Calculations on the potassium manganese uranium oxide K$_{2}$MnU$_{3}$O$_{11}$ (R-3c, #167) with r²SCAN+U yield a vib. entropy (50 K) of 34 J/(mol K), a vib. entropy (100 K) of 117 J/(mol K), a vib. entropy (200 K) of 282 J/(mol K), a vib. entropy (298 K) of 410 J/(mol K), a vib. entropy (600 K) of 675 J/(mol K) and a vib. entropy (1000 K) of 884 J/(mol K). Calculations on LaAgOTe (P4/nmm, #129) (element: Ag) with r²SCAN, harmonic, at constant volume yield an isochoric heat capacity at 298 K from r2SCAN harmonic lattice dynamics of 93.2 J/(mol K). Calculations on AlIn$_{3}$P$_{3}$As (Pm, #6) with PET-OMAD-S (machine-learned potential) yield a minimum optical phonon frequency ω$_{min}$ at the Γ point (imaginary modes negative) of 44.38 cm⁻¹, a mean coefficient of linear thermal expansion at T = 300 K of 5.312 ppm/K, a Grüneisen parameter at 300 K of 0.690, a heat capacity at constant pressure (300 K) of 180.80 J/(mol K) and an entropy S at T = 298.15 K of 249.44 J/(mol K). Calculations on the nickel indium tin oxide NiIn$_{2}$SnO$_{6}$ (R3, #146) with r²SCAN+U yield a vib. entropy (50 K) of 11 J/(mol K), a vib. entropy (100 K) of 45 J/(mol K), a vib. entropy (200 K) of 124 J/(mol K), a vib. entropy (298 K) of 194 J/(mol K), a vib. entropy (600 K) of 346 J/(mol K) and a vib. entropy (1000 K) of 468 J/(mol K). With DFT-r2SCAN, we obtain for Sn2TaNbSe4 (P-6m2) an E_above_hull of 26 meV per atom, a cohesive energy of the solid of 4.60 eV atom⁻¹, a Fermi-level density of states of 0.30 per eV per atom, a bare Sommerfeld coefficient of 5.76 mJ/(mol K²), a mass density of 7.25 g/cm³ and an E$_{form}$ (SOC) of -0.716 eV atom⁻¹. Calculations on silver(I) fluoride (AgF) (Pmmn, #59) with DFT-r2SCAN yield an E_above_hull of 14 meV per atom, a cohesive energy of the solid of 3.02 eV atom⁻¹, a Fermi-level density of states of 0.07 per eV per atom, a bare Sommerfeld coefficient of 0.32 mJ/(mol K²) and a mass density of 7.37 g/cm³. In experiments on AgF (Fm-3m), the cohesive energy is 136 kcal/mol (six-coordinate structure). In experiments on AgF (rock salt (B1), Fm-3m), the density is 7.076 g/cm³. With PBEsol+DMFT, we obtain for Ti2CuAl3 (R-3m) (+0.75% biaxial strain in the (11-20) plane) a γ of 18.756 mJ/(mol K²). With DFT-r2SCAN, we obtain for the rubidium erbium copper sulfide RbEr$_{2}$Cu$_{3}$S$_{5}$ (Cmcm, #63) a vib. entropy (50 K) of 54 J/(mol K), a vib. entropy (100 K) of 146 J/(mol K), a vib. entropy (200 K) of 292 J/(mol K), a vib. entropy (298 K) of 390 J/(mol K), a vib. entropy (600 K) of 575 J/(mol K) and a vib. entropy (1000 K) of 714 J/(mol K). With r²SCAN+rVV10, we obtain for the silver indium sulfide AgIn$_{5}$S$_{8}$ (P-42m, #111) a Cv (T = 50 K) of 115 J/(mol K), a Cv (T = 100 K) of 200 J/(mol K), a Cv (T = 200 K) of 290 J/(mol K), a Cv (T = 298 K) of 319 J/(mol K), a Cv (T = 600 K) of 342 J/(mol K) and a Cv (T = 1000 K) of 346 J/(mol K). With DFT-r2SCAN, we obtain for CaPdAs (I41md) an E_above_hull of 0.0 meV per atom, a cohesive energy of the solid of 4.08 eV atom⁻¹, a Fermi-level density of states of 0.32 per eV per atom, a bare Sommerfeld coefficient of 2.25 mJ/(mol K²) and a mass density of 5.74 g/cm³. With PBEsol+DMFT, we obtain for the barium ruthenium rhodium germanide Ba$_{2}$RuRhGe$_{2}$ (P-4m2, #115) (-1% strain applied along the [100] axis) a γ of 8.730 mJ/(mol K²). Calculations on the Hf-Co compound Hf$_{5}$Co (Cmmm, #65) with PBEsol+DMFT yield a γ of 20.328 mJ/(mol K²). Calculations on the (010) surface of Nb2Co3Cu (Ama2) (4.1 Å film) with PBEsol+DMFT yield a γ of 66.54 mJ/(mol K²). With DFT-r2SCAN, we obtain for YSc2S (R3m) an E_above_hull of 103 meV per atom, a cohesive energy of the solid of 4.81 eV atom⁻¹, a Fermi-level density of states of 0.43 per eV per atom, a bare Sommerfeld coefficient of 4.00 mJ/(mol K²) and a mass density of 3.68 g/cm³. With r²SCAN+rVV10, we obtain for Ba6TeSe3Cl2 (C2/m) an E_above_hull of 17 meV per atom, a cohesive energy of the solid of 4.51 eV atom⁻¹, a Fermi-level density of states of 0.33 per eV per atom, a bare Sommerfeld coefficient of 9.4 mJ/(mol K²), a mass density of 4.89 g/cm³ and an E$_{form}$ (SOC) of -2.296 eV atom⁻¹. With a learned potential, harmonic, at constant volume, without any electrons' part, on a structure that the potential relaxed and DFT didn't, we obtain for LiCu2PS4 (Pmn21) a harmonic heat capacity at 298 K by a learned potential of 171.2 J/(mol K). With DFT-r2SCAN, we obtain for zinc sulphide (ZnS) (P3m1, #156) a Cv (T = 50 K) of 11.6 J/(mol K), a Cv (T = 100 K) of 25.4 J/(mol K), a Cv (T = 200 K) of 40.0 J/(mol K), a Cv (T = 298 K) of 45.0 J/(mol K), a Cv (T = 600 K) of 48.6 J/(mol K) and a Cv (T = 1000 K) of 49.4 J/(mol K). Experimentally, ZnS (F-43m) has a heat capacity of 46 J/(mol K) (298.15 K, evaluated table of thermochemical data). With r²SCAN+rVV10, we obtain for Ni$_{3}$GeTe$_{2}$ (P6$_{3}$/mmc, #194) an E_above_hull of 6 meV per atom, a cohesive energy of the solid of 4.22 eV atom⁻¹, a Fermi-level density of states of 0.56 per eV per atom, a bare Sommerfeld coefficient of 7.98 mJ/(mol K²), a mass density of 7.70 g/cm³ and an E$_{form}$ (SOC) of -0.254 eV atom⁻¹. In the lab, it shows a density of 7.89 g/cm³ (hexagonal, X-ray density). With DFT-r2SCAN, we obtain for TaGe (P213) an E_above_hull of 18 meV per atom, a cohesive energy of the solid of 6.23 eV atom⁻¹, a Fermi-level density of states of 0.31 per eV per atom, a bare Sommerfeld coefficient of 1.46 mJ/(mol K²), a mass density of 12.63 g/cm³ and an E$_{form}$ (SOC) of -0.325 eV atom⁻¹. With r²SCAN+U, we obtain for delta-manganese orthogermanate (Mn2GeO4) a Cv (T = 50 K) of 14.0 J/(mol K), a Cv (T = 100 K) of 50.4 J/(mol K), a Cv (T = 200 K) of 106.4 J/(mol K), a Cv (T = 298 K) of 135.1 J/(mol K), a Cv (T = 600 K) of 163.1 J/(mol K) and a Cv (T = 1000 K) of 170.1 J/(mol K). Calculations on the Ca-Mg-In compound Ca$_{2}$MgIn$_{8}$ (P4/mmm, #123) with DFT-r2SCAN yield an E_above_hull of 51 meV per atom, a cohesive energy of the solid of 2.58 eV atom⁻¹, a Fermi-level density of states of 0.43 per eV per atom, a bare Sommerfeld coefficient of 11.2 mJ/(mol K²) and a mass density of 5.91 g/cm³. Calculations on the Nb-Ir compound NbIr$_{2}$ (I4/mmm, #139) with PBEsol+DMFT yield a γ of 9.804 mJ/(mol K²). With r²SCAN with the coupling to phonons, we obtain for PdTe2 (Pa-3) a γ (r2SCAN) of 7.59 mJ/(mol K²). In the lab, PdTe2 (P-3m1) shows a Sommerfeld coefficient of 6 mJ/(mol K²) (from 0.4 to 3 K, from the normal state's heat capacity, on a single crystal). With r²SCAN+rVV10, we obtain for the yttrium bismuth sulfide Y$_{3}$Bi$_{2}$S (P-3m1, #164) an E_above_hull of 68 meV per atom, a cohesive energy of the solid of 5.00 eV atom⁻¹, a Fermi-level density of states of 0.30 per eV per atom, a bare Sommerfeld coefficient of 4.20 mJ/(mol K²), a mass density of 7.22 g/cm³ and an E$_{form}$ (SOC) of -1.449 eV atom⁻¹. With r²SCAN+DMFT at 600 K with a fixed double counting, we obtain for the Ni-Pd compound NiPd$_{4}$ (P-3m1, #164) (double counting: fixed, bands: r2scan, kelvin: 600) a magnetic-ion share of the DMFT DOS at the gap edge where that share is smaller (0 if gapless or if a wide band sets the gap) of 0.00 % and an electronic heat capacity coefficient by DMFT of 43.5 mJ/(mol K²). Calculations on the Mo-Cu compound MoCu (P4/mmm, #123) with PBEsol+DMFT yield a γ of 3.626 mJ/(mol K²). With DFT-r2SCAN, we obtain for Ba2Sr2In3 (R-3m) an E_above_hull of 49 meV per atom, a cohesive energy of the solid of 2.59 eV atom⁻¹, a Fermi-level density of states of 0.49 per eV per atom, a bare Sommerfeld coefficient of 8.12 mJ/(mol K²) and a mass density of 4.62 g/cm³. With DFT-r2SCAN, we obtain for the lanthanum zinc silicide La$_{6}$Zn$_{5}$Si (Cmmm, #65) an E_above_hull of 30 meV per atom, a cohesive energy of the solid of 3.36 eV atom⁻¹, a Fermi-level density of states of 0.83 per eV per atom, a bare Sommerfeld coefficient of 23.4 mJ/(mol K²) and a mass density of 6.25 g/cm³. With DFT-r2SCAN, we obtain for the La-Pd-Ga compound La$_{2}$Pd$_{6}$Ga (P-3m1, #164) an E_above_hull of 13 meV per atom, a cohesive energy of the solid of 4.78 eV atom⁻¹, a Fermi-level density of states of 0.26 per eV per atom, a bare Sommerfeld coefficient of 5.58 mJ/(mol K²) and a mass density of 9.56 g/cm³. With DFT-r2SCAN, we obtain for Sr2V2O7 (P-1) a Cv (T = 50 K) of 43 J/(mol K), a Cv (T = 100 K) of 101 J/(mol K), a Cv (T = 200 K) of 170 J/(mol K), a Cv (T = 298 K) of 207 J/(mol K), a Cv (T = 600 K) of 251 J/(mol K) and a Cv (T = 1000 K) of 265 J/(mol K). With DFT-r2SCAN, we obtain for the Ca-Y-Zn compound Ca$_{2}$YZn$_{9}$ (R-3m, #166) an E_above_hull of 24 meV per atom, a cohesive energy of the solid of 2.10 eV atom⁻¹, a Fermi-level density of states of 0.41 per eV per atom, a bare Sommerfeld coefficient of 11.5 mJ/(mol K²) and a mass density of 5.84 g/cm³. With DFT-r2SCAN, we obtain for Sr2InGa3 (Cm) an E_above_hull of 61 meV per atom, a cohesive energy of the solid of 2.96 eV atom⁻¹, a Fermi-level density of states of 0.18 per eV per atom, a bare Sommerfeld coefficient of 2.52 mJ/(mol K²) and a mass density of 5.51 g/cm³.